Task: estimate the SevenNet-l3i5 (machine-learned potential) result for Co₂NiFeGe₈ (Immm, #71) (remark: doubtful: it relaxed to a cell whose proportions differ from the given one's by over 8%).
Answer: volume 17.0 Å³/atom

Q: What does r²SCAN+U give for LiMnAlF6 (P321)?
A: The volume is 10.8 Å³/atom.

Measurements on W2BiCuO8 (P1) find a volume of 13.12 Å³/atom (diffraction).
Task: estimate the PET-MAD-S 1.6 (machine-learned potential) result for W₂BiCuO₈ (P1, #1).
Answer: volume 13.3 Å³/atom

Task: estimate the r²SCAN+rVV10 result for C₈H₇ClO (P2₁2₁2₁, #19).
Answer: volume 10.1 Å³/atom

Q: What does EAM (force field) give for L11 CuPt (R3̄m, #166) (under uniaxial strain of -1.5% in the [112̄0] direction)?
A: The volume is 12.8 Å³/atom.

Measurements on unstrained C20H20F6O4PS12 (P-1) find a volume of 12.20 Å³/atom (293 K, diffraction).
Q: What does r²SCAN+D3(BJ) give for C₂₀H₂₀F₆O₄PS₁₂ (P1̄, #2) (under uniaxial strain of +0.75% in the [010] direction)?
A: The volume is 11.7 Å³/atom.

Q: What does r²SCAN+rVV10 give for K₂IrBr₆ (potassium hexabromoiridate) (C2/m, #12)?
A: The volume is 29.1 Å³/atom.

Q: What does PET-MAD-S 1.6 (machine-learned potential) give for V₂NbTiN₄ (P4/mmm, #123) (ε_biax = +1% in the (110) plane)?
A: The volume is 9.6 Å³/atom.

Task: estimate the r2SCAN result for ReSc₂Si₂ (P4/mbm, #127).
Answer: volume 16.5 Å³/atom

Q: What does PBEsol give for Al₂Ru₃Sc (Cmmm, #65)?
A: The volume is 14.1 Å³/atom.

Experimentally, SnO2 (P42/mnm) has a volume of 11.91 Å³/atom (diffraction).
Task: estimate the PET-OMat-S (machine-learned potential) result for fluorite-type tin(IV) oxide.
Answer: volume 11.4 Å³/atom

Task: estimate the r2SCAN result for CuSc2O4 (P-1).
Answer: volume 11.9 Å³/atom